HSE06 hybrid DFT predicts that LaYO4 (P1) (+3% biaxial strain in the (010) plane) has a theoretical band gap of 4.33 eV. HSE06 hybrid DFT gives ordered K2.5Li0.5As (P63/mmc, no. 194) a theoretical band gap of 0.84 eV. DFT (PBEsol) predicts that the (11-20) surface of BaMoF6 (R-3, no. 148) (15.9 Å thick film) has a theoretical band gap of 0.00 eV. HSE06 hybrid DFT predicts that YScP2 (P4/mmm, no. 123) has a theoretical band gap of 0.00 eV. HSE06 hybrid DFT predicts that SrAg2MnS4 (I-42m) has a theoretical band gap of 0.00 eV. r2SCAN+rVV10 predicts that Y2TeSe2 (Immm, no. 71) has a theoretical band gap of 1.74 eV. rev-vdW-DF2 gives pyrite-type MnTe2 a theoretical band gap of 0.00 eV. HSE06 hybrid DFT predicts that OsOF5 (Pna21) has a theoretical band gap of 2.77 eV. HSE06 hybrid DFT predicts that V2O5 (P6/mmm, no. 191) has a theoretical band gap of 1.20 eV. In experiments on V2O5 (orthorhombic Pmmn), the optical gap is 2.08 eV (powder, 300 K, UV-vis diffuse reflectance). HSE06 hybrid DFT gives Bi2(AsO5)(OH) (Cm, no. 8) a theoretical band gap of 3.43 eV. HSE06 hybrid DFT gives FrFe(CO3)2 (R-3, no. 148) a theoretical band gap of 3.51 eV. HSE06 hybrid DFT gives Ba2ZnTeO6 (Fm-3m) a theoretical band gap of 2.76 eV. When Ba2ZnTeO6 (12-layer polytype, R-3m) is measured, the band gap is 3.52 eV (powder, UV-visible absorption).